| Crystal | Symmetry | System | Theory | Remark | Result | experiment |
|---|---|---|---|---|---|---|
| PbCd4S5 | Imm2 | - | mBJ | - | electron band mass 0.70 m₀ | - |
| SrZnSb2 | No. 129 | - | r2SCAN+rVV10 | - | volume per atom 27.4 Å3/atom | SrZnSb2 (Pnma): volume = 28.08 Å³/atom (diffraction) |
| Si | - | N migration by the vacancy mechanism, diamond-cubic, on Si's site, paired with a vacancy of Si, charge -1, unpaired electrons: 2 | DFT-HSE06 | this method missed its lab check | migration barrier in all three dimensions 3.08 eV | - |
| KBi2Cl8 | No. 65 | - | r2SCAN+rVV10 | - | EFG tensor eigenvalue Vzz for K 0.93 ×10²¹ V/m²; asymmetry parameter of the electric field gradient at K 0.92; unsigned quadrupole coupling constant (QCC) of K 1.36 MHz; highest-frequency K NQR line 0.770 MHz; EFG tensor eigenvalue Vzz for Bi 6.28 ×10²¹ V/m²; asymmetry parameter of the electric field gradient at Bi 0.10 | - |
| ScHfCoSi2 | C2/m | - | DFT-r2SCAN | - | average Bader volume of Sc 10.3 Å3; average Bader volume of Hf 15.7 Å3; average Bader volume of Co 14.7 Å3; average Bader volume of Si 18.6 Å3 | - |
| crystalline W3ZrC4 in contact with a-HfO2, with 2 interfacial O atoms per nm² | - | - | r2SCAN with HSE06 band edges | a learned potential made the glass; doubtful | barrier height ΦBp 3.022 eV | - |
| CeIrGe | No. 62 | - | DFT-r2SCAN | - | real dielectric function ε1(633 nm) 3.4; ε″(633 nm) 22 | - |
| IrPdB | No. 43 | - | DFT-r2SCAN | - | volume per atom 12.4 Å3/atom | volume = 12.26 Å³/atom (diffraction) |